Computed values

Calculations on AuCu3-type ScGa3 (-1.5% (111) biaxial strain) with PET-OMAD-S (machine-learned potential) yield a volume of 16 Å³ per atom. When unstrained ScGa3 (Pm-3m) is measured, the volume is 17.17 Å³/atom (diffraction).
Calculations on tetragonal calcium perrhenate [#82] with r2SCAN yield a volume of 15 Å³ per atom.
With r²SCAN+rVV10, we obtain for CeHg2F8 [I-42m] a volume of 15 Å³ per atom.
Calculations on Mn4CoB2P [I4/mcm] with r2SCAN yield a volume of 10 Å³ per atom.
With r2SCAN, we obtain for rhombohedral B2AsP [#160] a volume of 13 Å³ per atom.
With r²SCAN+rVV10, we obtain for hexagonal Cs2ScInBr6 [#187] a volume of 38 Å³ per atom.
Calculations on cubic tantalum [#229] with PBEsol yield a volume of 18 Å³ per atom. In the lab, Ta (Im-3m) shows a volume of 18.06 Å³/atom (diffraction).
Calculations on tetragonal AlPSe4 [#82] with vdW-DF-C09 yield a volume of 25 Å³ per atom.
With rev-vdW-DF2, we obtain for trigonal stannane [#164] a volume of 18 Å³ per atom.
Calculations on Sr3Ga2Si2 [Immm] with r2SCAN yield a volume of 27 Å³ per atom.
With PET-OMAD-S (machine-learned potential), we obtain for C49 hafnium disilicide [#63] a volume of 16 Å³ per atom. Experiment gives it a volume of 16.23 Å³/atom (diffraction).
Calculations on orthorhombic Li3Pd4Pb [#65] with r2SCAN yield a volume of 15 Å³ per atom.
With PBE, we obtain for orthorhombic thallium(I) bromide a volume of 37 Å³ per atom. When TlBr (Pm-3m) is measured, the volume is 31.52 Å³/atom (diffraction).
With PBEsol, we obtain for Hf5Al3 [I4/mcm] a volume of 19 Å³ per atom.
Calculations on LuBi2O4Cl [P4/mmm] with optB88-vdW yield a volume of 17 Å³ per atom. When it is measured, the volume is 16.18 Å³/atom (diffraction).
With r²SCAN+U, we obtain for monoclinic Cs4NiO5 [#8] a volume of 25 Å³ per atom.
Calculations on tetragonal SrLa2Pt3Bi4 [#122] with r2SCAN yield a volume of 27 Å³ per atom.
With r²SCAN+rVV10, we obtain for trigonal CsRbPtC2 [#164] a volume of 27 Å³ per atom.
With r²SCAN+rVV10, we obtain for monoclinic MnCrO3(OH) [#4] a volume of 8 Å³ per atom.
With LDA, we obtain for tetragonal RhCuAl2 [#123] a volume of 13 Å³ per atom.
With PBE, we obtain for tetragonal ordered Mg0.75Zn0.25O [#139] a volume of 10 Å³ per atom.
With GFN1-xTB (tight binding), we obtain for gallium phosphide (8 GPa) a volume of 21 Å³ per atom. Measurements on GaP (F-43m) at ambient pressure find a volume of 20.24 Å³/atom (diffraction).
With r²SCAN+D4, we obtain for triclinic NO2ClF2 [#1] a volume of 16 Å³ per atom.
Calculations on tetragonal Ta22Cd5C22 [#139] with r2SCAN yield a volume of 12 Å³ per atom.
Calculations on Bi2GeTe4 [R-3m] with r²SCAN+rVV10 yield a volume of 33 Å³ per atom. Measurements on Bi2GeTe4 (R-3m) find a volume of 29.61 Å³/atom (diffraction).
Calculations on alpha-tin [#227] (+3% (001) biaxial strain) with MACE-MPA-0 (machine-learned potential) yield a volume of 36 Å³ per atom. In experiments on unstrained Sn (Fd-3m), the volume is 34.19 Å³/atom (diffraction).
With PBEsol, we obtain for tetragonal NbMo3 [#123] a volume of 16 Å³ per atom.
With rev-vdW-DF2, we obtain for Tl3BiO3 [P31m] a volume of 26 Å³ per atom.
With revPBE, we obtain for tetragonal ordered Cd0.5Zn0.5Se [#115] a volume of 27 Å³ per atom.
Calculations on cubic TaMo [#221] with r2SCAN yield a volume of 17 Å³ per atom.
With r2SCAN, we obtain for trigonal Ce3Al4Si6 [#164] a volume of 21 Å³ per atom.
Calculations on tetragonal Re3S2Br5 [#79] (spin-paired calculation) with PBE yield a volume of 37 Å³ per atom.